Calculated properties

r2SCAN gives Nb5Si3 (I4/mcm) (at 300 K) a cubic anharmonic force as a percentage of the harmonic force at classical thermal displacements of 12, a four-phonon percentage of the total scattering rate of heat-carrying phonons of 4 and a percentage of lattice thermal conductivity from wave-like tunnelling of 2. r2SCAN+rVV10 gives C16H18Cl2N2OZn (P-1, #2) an energy above the convex hull of 174 meV/atom, an E_coh per atom of 4.75 eV atom⁻¹ and a ρ of 1.58 g/cm^3. MACE-MPA-0+D3(BJ) (machine-learned potential) gives Cs2LiIrO6 (Fm-3m, #225) a lowest zone-center optical phonon frequency (negative if imaginary) of 20.05 cm-1. Experimentally, C3H12GaN (R3m) at ambient pressure has a = 9.297, c = 6.665 Å (150 K, diffraction). HSE06+D3 gives C3H12GaN (R3m, #160) (at 6 GPa) an a of 8.344 angstrom, a lattice parameter c of 5.999 angstrom, a ρ of 1.816 g/cm^3, an average nearest-neighbour interatomic distance of 1.215 angstrom, a minimum first-shell distance around H of 1.087 angstrom and a d_max from H to its first coordination shell of 1.538 angstrom. r2SCAN gives Rh2PdSn2 (P4/mbm, #127) an electronic density of states at the Fermi level N(EF) of 0.38 per eV per atom. r2SCAN+U predicts that LiSrFeF6 (P2_1/c, #14) (remark: without LO-TO splitting) has a maximum zone-center phonon frequency (no LO-TO splitting) of 599 cm-1. r2SCAN+SOC predicts that holes in In3GeO6 (Cmc2_1, #36) (remark: The undoped crystal's own electrons and holes change the coefficient by 10 μV/K or more up to 10²¹ per cm³ at 300 K, up to 10²¹ at 600 K and up to 10²¹ at 900 K, and the second set's often at heavier doping and lower temperature too. Those values, of which some even have their sign reversed, hang on the overlap, and on giving electrons and holes the same relaxation time. r2SCAN can close a real gap. HSE06 gives these bands no gap) has an absolute Seebeck coefficient S(T = 900 K) at doping level N = 1e+18 cm⁻³ of -2 μV/K, an absolute Seebeck coefficient S(T = 900 K) at doping level N = 1e+19 cm⁻³ of -2 μV/K, an absolute Seebeck coefficient S(T = 900 K) at doping level N = 1e+20 cm⁻³ of -2 μV/K and an absolute Seebeck coefficient S(T = 900 K) at doping level N = 1e+21 cm⁻³ of -6 μV/K. r2SCAN, against HSE06's band edges predicts that a Rh-on-Si substitution in Ge3Si (P-4m2, #115) has a donor ionisation energy (EC − ED) of 0.61 eV, an acceptor ionization energy of 0.66 eV and a min(ET − EV, EC − ET) for the deepest defect level of 0.30 eV. r2SCAN+rVV10 predicts that C16H14N2O4 (P-1, #2) has an elastic tensor component C44 of 15.5 GPa, an elastic tensor component C55 of 16.6 GPa, an elastic tensor component C66 of 35.0 GPa, an elastic tensor component C14 of -12.2 GPa, an elastic tensor component C15 of 7.6 GPa and an elastic tensor component C16 of -17.7 GPa. r2SCAN gives CuTi2O2(PO4)2 (P2_1/c, #14) a ΘCW of -2.3 K. MACE-MPA-0 (machine-learned potential) gives AlGa5PAs2Sb3 (Cm) a formation enthalpy of -0.25 eV atom⁻¹. r2SCAN predicts that elpasolite-type (NH4)2NaInF6 has a mean atomic volume of 8.8 Å³ per atom. r2SCAN+rVV10 predicts that C10H12N2O5S (P21) has a mean atomic volume of 9.5 Å³ per atom. LDA gives the (100) surface of Ru2CuAl3 (P4/nmm) (8.5 Å film) (remark: doubtful: it includes the strain energy of another functional's geometry) a surface formation energy of 2.29 J m-2. r2SCAN predicts that CoPdSb4 (P2/m, #10) has an occupation n_3d per Co atom of 8.0, an occupied Co 3d band centre relative to EF of -1.72 eV, an occupation n_4d per Pd atom of 9.2, an occupied Pd 4d band centre relative to EF of -3.89 eV, an occupation n_5s per Sb atom of 1.7 and an occupied Sb 5s band centre relative to EF of -9.34 eV. r2SCAN+rVV10 predicts that KrCl2 (P4_2/mnm, #136) has a mean atomic volume of 41.9 Å³ per atom. HISS predicts that TlSe-type InGaSe2 (+1.6% uniaxial strain parallel to [110]) has a calculated minimum direct energy gap of 0.461 eV, a ΔE vs. the undeformed cell of 0.699 meV/atom and a uniaxial stress (tension positive) of 0.539 GPa. r2SCAN predicts that Ca3NS (C2/c, #15) has an EFG Vzz (N) of 0.61 ×10²¹ V/m², a N quadrupolar asymmetry parameter ηQ of 0.70, a magnitude of CQ(N) of 0.301 MHz and a maximum nitrogen nuclear quadrupole resonance (NQR) frequency of 0.278 MHz. r2SCAN+rVV10 gives stibnite Sb2S3 an rms vibrational amplitude of Sb in the a direction at 298 K of 0.121 angstrom, an rms vibrational amplitude of Sb in the b direction at 298 K of 0.115 angstrom, an rms displacement of Sb along c at 298 K of 0.138 angstrom, an rms vibrational amplitude of S in the a direction at 298 K of 0.121 angstrom, an rms vibrational amplitude of S in the b direction at 298 K of 0.108 angstrom and an rms displacement of S along c at 298 K of 0.117 angstrom. r2SCAN predicts that BaNi2Sb2 (P21/m) has an imaginary part of the dielectric constant due to interband transitions at 0.5 eV of 49, an imaginary part of the dielectric constant due to interband transitions at 0.75 eV of 36, an imaginary part of the dielectric constant due to interband transitions at 1 eV of 22, an imaginary part of the dielectric constant due to interband transitions at 1.25 eV of 14, an imaginary part of the dielectric constant due to interband transitions at 1.5 eV of 13 and an imaginary part of the dielectric constant due to interband transitions at 2 eV of 7.6. r2SCAN+rVV10 gives K3SbS4 (I-43m, #217) an EFG Vzz (K) of -2.80 ×10²¹ V/m², a K quadrupolar asymmetry parameter ηQ of 0.00, a magnitude of CQ(K) of 4.09 MHz, a maximum potassium nuclear quadrupole resonance (NQR) frequency of 2.04 MHz, an EFG Vzz (Sb) of 0.00 ×10²¹ V/m² and an EFG Vzz (S) of 20.2 ×10²¹ V/m². r2SCAN predicts that C15 YbIr2 has a ħω_p of 2.69 eV, a r.m.s. Fermi speed of 1.54 ×10⁵ m/s and a resistivity–mean free path product (ρλ) of 13.2 ×10⁻¹⁶ Ω m². HSE06 gives TaMnCoGa (F-43m) a calculated bandgap energy of 1.13 eV. r2SCAN gives Ni2GaAlSi (P3m1) a magnetization M of 0.00 Bohr magnetons per atom.